Task: estimate the r2SCAN result for Hf3Ge2 (P4/mbm).
Answer: near-Fermi-level density of states (DOS, window half-width ≈ 0.2 eV) 0.598 states/eV per atom

Task: estimate the r2SCAN result for rock-salt hafnium nitride (Fm3̄m) ((110) plane strained biaxially by +2.4%, remaining dimensions unchanged).
Answer: near-Fermi-level density of states (DOS, window half-width ≈ 0.2 eV) 0.313 states/eV per atom, Fermi-surface average of vF 10.57 10⁵ m/s, direction-averaged Drude plasma frequency 8.952 eV, direction-averaged ρλ 6.862 10⁻¹⁶ Ω m², E(ε) − E(0) 26.13 meV atom⁻¹ and average in-plane stress (σxx + σyy)/2 (tensile > 0) 14.17 GPa
Experimentally, HfN (Fm-3m) has a plasma energy of 7.3 eV (film, 295 K, Drude-Lorentz fit to published optical spectra).

Task: estimate the LDA result for FeMnSSe(112̄0) (R3m) (7.0 Å thick) (remark: doubtful).
Answer: near-Fermi-level density of states (DOS, window half-width ≈ 0.2 eV) 0.829 states/eV per atom, spin polarization P close to the Fermi level -16.83 % and highest spin moment of any atom 3.106 μ_B

Task: estimate the AM05 result for Zr₂RuC (P6₃/mmc).
Answer: near-Fermi-level density of states (DOS, window half-width ≈ 0.2 eV) 0.673 states/eV per atom

Task: estimate the PBE result for ZnCu (Pmma).
Answer: near-Fermi-level density of states (DOS, window half-width ≈ 0.2 eV) 0.254 states/eV per atom and Fermi-surface average of vF 11.56 10⁵ m/s

Q: What does r2SCAN give for D022 titanium trialuminide?
A: The near-Fermi-level density of states (DOS, window half-width ≈ 0.2 eV) is 0.406 states/eV per atom, the Fermi-surface average of vF is 5.041 10⁵ m/s, the direction-averaged Drude plasma frequency is 4.418 eV, the in-plane Drude plasma frequency is 4.549 eV, the direction-averaged ρλ is 14.30 10⁻¹⁶ Ω m² and the ρλ figure of merit for basal-plane transport is 13.97 10⁻¹⁶ Ω m².

Task: estimate the LDA (VWN) result for Nb (Im-3m) (at 8 GPa).
Answer: near-Fermi-level density of states (DOS, window half-width ≈ 0.2 eV) 1.473 states/eV per atom and Fermi-surface average of vF 5.804 10⁵ m/s

Q: What does AM05 give for fcc calcium (Fm3̄m)?
A: The near-Fermi-level density of states (DOS, window half-width ≈ 0.2 eV) is 1.258 states/eV per atom, the Fermi-surface average of vF is 3.635 10⁵ m/s, the shear modulus (VRH average) is 8.49 GPa, the Hill-averaged Young's modulus is 21.96 GPa, the C11 is 22.60 GPa and the C12 is 15.22 GPa.
In experiments on it, the shear modulus is 7.9 GPa, the Young's modulus is 19.52 GPa (fcc (A1), 348 K), the C11 is 27.8 GPa (inelastic neutron scattering) and the C12 is 16 GPa (single crystal).

Task: estimate the LDA result for AuAg (P4/mmm).
Answer: near-Fermi-level density of states (DOS, window half-width ≈ 0.2 eV) 0.229 states/eV per atom and Fermi-surface average of vF 12.02 10⁵ m/s

Task: estimate the PBE result for WNb2CN2 (P-6m2).
Answer: near-Fermi-level density of states (DOS, window half-width ≈ 0.2 eV) 0.269 states/eV per atom

Task: estimate the r2SCAN result for Li (lithium) (Fm3̄m) ((110) plane strained biaxially by +3.6%, remaining dimensions unchanged).
Answer: near-Fermi-level density of states (DOS, window half-width ≈ 0.2 eV) 0.462 states/eV per atom, Fermi-surface average of vF 8.881 10⁵ m/s, direction-averaged Drude plasma frequency 6.727 eV, direction-averaged ρλ 10.17 10⁻¹⁶ Ω m², E(ε) − E(0) 4.701 meV atom⁻¹ and average in-plane stress (σxx + σyy)/2 (tensile > 0) 0.935 GPa
Experiment gives unstrained Li (Im-3m) a plasma energy of 6.4 eV (Drude fit to optical data).

Q: What does PBE give for rock-salt scandium arsenide ((001) in-plane biaxial strain of -2%)?
A: The near-Fermi-level density of states (DOS, window half-width ≈ 0.2 eV) is 0.135 states/eV per atom, the E(ε) − E(0) is 12.06 meV atom⁻¹ and the average in-plane stress (σxx + σyy)/2 (tensile > 0) is -4.855 GPa.

Task: estimate the revPBE result for anti-NiAs-type niobium nitride ((0001) in-plane biaxial strain of -2.4%).
Answer: near-Fermi-level density of states (DOS, window half-width ≈ 0.2 eV) 0.175 states/eV per atom and Fermi-surface average of vF 4.526 10⁵ m/s

Q: What does GFN1-xTB (tight binding) give for TiS (titanium monosulfide) (P6̄m2)?
A: The near-Fermi-level density of states (DOS, window half-width ≈ 0.2 eV) is 2.086 states/eV per atom and the Fermi-surface average of vF is 0.604 10⁵ m/s.

Task: estimate the LDA result for AgHgS (Cmcm).
Answer: near-Fermi-level density of states (DOS, window half-width ≈ 0.2 eV) 0.387 states/eV per atom

Task: estimate the PBEsol result for Fe₄Ni(010) (Fmmm) (4.0 Å thick).
Answer: near-Fermi-level density of states (DOS, window half-width ≈ 0.2 eV) 1.162 states/eV per atom, spin polarization P close to the Fermi level -64.95 % and highest spin moment of any atom 2.814 μ_B